Formula; Space group; System; Functional; Remark; Result; experiment
HgB2S4; P-1, No. 2; -; r2SCAN+rVV10; -; net spin moment 0.00 μB per atom; -
L12 Zr3Al; -; -; PBE; -; theoretical VBM–CBM gap 0.00 eV; band gap = 0 eV (a metal, no gap)
Ac3PdPt2Sn3; P-62m; -; r2SCAN; -; "energy relative to competing phases -13 meV atom⁻¹; DOS at EF 0.31 per eV per atom"; -
K2Ga2Sb2O7; P-3, No. 147; -; r2SCAN+rVV10; -; net spin moment 0.00 μB per atom; -
BiSe; P4/nmm, No. 129; -; r2SCAN+rVV10; -; "calculated density 8.42 g/cm3; atomization energy per atom 2.78 eV atom⁻¹; DOS at EF 0.70 per eV per atom"; BiSe (hexagonal, P-3m1): density = 8.4 g/cm³
Li3La3Sb4; I-43d, No. 220; -; HSE06; -; theoretical smallest direct gap 0.58 eV; -
Cu2ZnGa; Fm-3m, No. 225; -; PBEsol; -; "calculated density 8.63 g/cm3; DOS at EF 0.18 per eV per atom"; -
NbAl; I4_1/amd, No. 141; -; r2SCAN; -; "N(E) within ~0.2 eV of EF 0.504 states/eV per atom; mean magnitude of the group velocity on the Fermi surface 4.766 10⁵ m/s; direction-averaged Drude plasma frequency 4.524 eV; unscreened plasma energy in the basal plane 3.825 eV; unscreened plasma frequency along c 5.670 eV; ρ × λ (directional average) 12.88 10⁻¹⁶ Ω m²"; -
Sm2Ti2O7; Fd-3m, No. 227; -; r2SCAN; 4f moments left out; net spin moment 0.00 μB per atom; -
BiAlBr6; P-1, No. 2; -; r2SCAN+rVV10; -; average volume per atom 32.5 Å3/atom; volume = 33.22 Å³/atom (diffraction)
Na2AuSn; F-43m, No. 216; -; PBEsol; -; average volume per atom 21.0 Å3/atom; -
Si3As4S12; P23, No. 195; -; HSE06; -; theoretical VBM–CBM gap 1.54 eV; -
Heusler YCu2In; -; -; PBE; -; "calculated density 7.46 g/cm3; energy relative to competing phases 28 meV atom⁻¹; atomization energy per atom 3.72 eV atom⁻¹; DOS at EF 0.37 per eV per atom"; -
Sr2NiH4; P2_13, No. 198; -; r2SCAN; -; "calculated density 3.67 g/cm3; energy relative to competing phases 47 meV atom⁻¹; atomization energy per atom 3.03 eV atom⁻¹"; -
CaNi2Pb; P4mm, No. 99; double counting: fixed, kelvin: 600; PBEsol+DMFT at 600 K with a fixed double counting, paramagnetic; -; "DMFT gap in the paramagnetic phase 0.0 eV; DMFT quasiparticle mass enhancement m*/mb 1.8; DMFT Sommerfeld coefficient Cel/T per formula unit 27.8 mJ/(mol K²); largest long-lived local moment along one axis in paramagnetic DMFT 0.3 μB; largest equal-time local moment ⟨m_z²⟩^(1/2) from dynamical mean-field theory (DMFT) 1.02 μB"; -
VP2; P6/mmm; -; PET-OMat-S (machine-learned potential); -; lowest optical phonon frequency at Γ (imaginary shown as negative) -226.6 1/cm; -